{"compound": "ordered In0.5Ga0.25Al0.25As", "space_group": "P-42m, #111", "method": "PBEsol", "remark": "doubtful: the gap is so narrow that the bands may be inverted", "hole mass (harmonic mean over directions) [m_e]": 0.051}
{"compound": "SbAsO4", "space_group": "P21/m, #11", "method": "an optimally tuned hybrid with spin-orbit coupling", "calculated band gap [eV]": 5.55}
{"compound": "LiAg2FeF6", "space_group": "Fm-3m, #225", "method": "HSE06", "largest atomic moment [μB]": 4.11, "magnetisation [T]": 0.00, "lead of parallel spins over the best other order [meV per magnetic atom]": -1}
{"compound": "3R-molybdenum disulphide", "space_group": "R3m, #160", "system": "atomically thin sheet, 2-layer stack", "method": "PBE+D3(BJ)", "cleavage energy [J/m²]": 0.55}
{"compound": "HfIr3", "space_group": "Pm-3m, #221", "system": "under biaxial strain of -1.2% in the (001) plane", "method": "PET-OMAD-S (machine-learned potential)", "lowest optical phonon at the zone centre (negative if imaginary) [cm⁻¹]": 132.7}
{"compound": "titanium aluminide", "space_group": "P-6m2, #187", "system": "1/1 superlattice", "method": "PBE", "density of states within about 0.4 eV of the Fermi level [states/eV per atom]": 1.106, "largest spin moment on one atom [μB]": 0.000}
{"compound": "Nd3Pt3Bi4", "space_group": "R3m, #160", "method": "r2SCAN", "density [g/cm³]": 11.00, "states at Fermi level [per eV per atom]": 0.734}
{"compound": "Ni7In2Si8O26", "space_group": "P1, #1", "method": "r2SCAN", "formation energy [eV per atom]": -2.24}
{"compound": "cubic cadmium(II) fluoride", "method": "AM05", "volume [Å³ per atom]": 13.3, "expt.": "volume = 13.03 Å³/atom (diffraction)"}
{"compound": "RbLa3O4Br2", "space_group": "P4/mmm, #123", "method": "r2SCAN", "density [g/cm³]": 5.23, "energy above competing phases [meV/atom]": 31, "cohesive energy [eV/atom]": 5.86}
{"compound": "L10 TaIr(112) surface", "method": "PBE", "work function [eV]": 3.97}
{"compound": "TaWN", "space_group": "P3m1, #156", "method": "PBEsol", "volume [Å³ per atom]": 12.6}
{"compound": "ordered Cd0.5Zn0.5Te", "space_group": "R3m, #160", "method": "PET-OMAD-S (machine-learned potential)", "bulk modulus [GPa]": 42}
{"compound": "CsCd2AsI2", "space_group": "P-4m2, #115", "method": "HSE06", "calculated least direct gap [eV]": 2.15, "calculated band gap with spin-orbit coupling [eV]": 1.98}
{"compound": "Nb3Re", "space_group": "P4/mmm, #123", "method": "phonons alone in r²SCAN, at 300 K", "mean free path of electrons at 300 K in r2SCAN [nm]": 12.5}
{"compound": "fluorite-type germania", "method": "PBE", "remark": "doubtful", "density of states within about 0.2 eV of the Fermi level [states/eV per atom]": 0.040}
{"compound": "CuAlCl4", "space_group": "P-42c", "method": "r²SCAN+D4", "volume [Å³ per atom]": 23.8, "expt.": "CuAlCl4 (Pna21): volume = 25.06 Å³/atom (293 K, diffraction)"}
{"compound": "rocksalt barium sulphide", "space_group": "Fm-3m, #225", "system": "under biaxial strain of +2% in the (001) plane", "method": "PBE+D3(BJ)", "volume [Å³ per atom]": 33.5, "expt.": "unstrained BaS (Fm-3m): volume = 32.58 Å³/atom (diffraction)"}
{"compound": "Be3ZnO4", "space_group": "Amm2, #38", "system": "ε_[010] = +0.75%, uniaxial", "method": "PBE", "lowest optical phonon at the zone centre (negative if imaginary) [cm⁻¹]": 112.7}
{"compound": "NiB", "space_group": "Pnma", "method": "PBEsol", "density [g/cm³]": 7.331, "mean distance to the nearest neighbour [Å]": 1.947, "lattice constant a [Å]": 5.420, "lattice constant b [Å]": 2.961, "lattice constant c [Å]": 3.924, "mean distance from the Ni site to its 7 nearest neighbours [Å]": 2.135, "expt.": "NiB (CrB type, Cmcm): density = 7.13 g/cm³"}
{"compound": "CsCl-type AuZn", "method": "PBE", "volume [Å³ per atom]": 16.1, "expt.": "volume = 15.58 Å³/atom (diffraction)"}
{"compound": "lutetium borate", "space_group": "P63/mmc, #194", "method": "r2SCAN", "formation energy [eV per atom]": -3.17}
{"compound": "Zn3SiAs2Te2", "space_group": "C2, #5", "method": "r²SCAN+rVV10", "density [g/cm³]": 5.31, "energy above competing phases [meV/atom]": 81, "cohesive energy [eV/atom]": 2.94}
{"compound": "zinc telluride", "method": "LDA", "electron effective mass [electron masses]": 0.08, "expt.": "electron mass = 0.12 m_e (average weighted mass)"}